Simulation summary

In the lab, AlN (F-43m) shows a band gap of 5.34 eV (zincblende). In the lab, AlN (F-43m) shows a smallest direct gap of 5.93 eV (film, spectroscopic ellipsometry). Calculations on AlN [F-43m] with QSGW with the vertex yield a bandgap Eg (QSGW + vertex) of 5.79 eV and a minimum vertical gap Eg,dir at the vertex-corrected QSGW level of 6.53 eV.
Calculations on rhombohedral scandium sesquitelluride [R-3m] with QSGW with the vertex yield a bandgap Eg (QSGW + vertex) of 1.34 eV and a minimum vertical gap Eg,dir at the vertex-corrected QSGW level of 2.04 eV.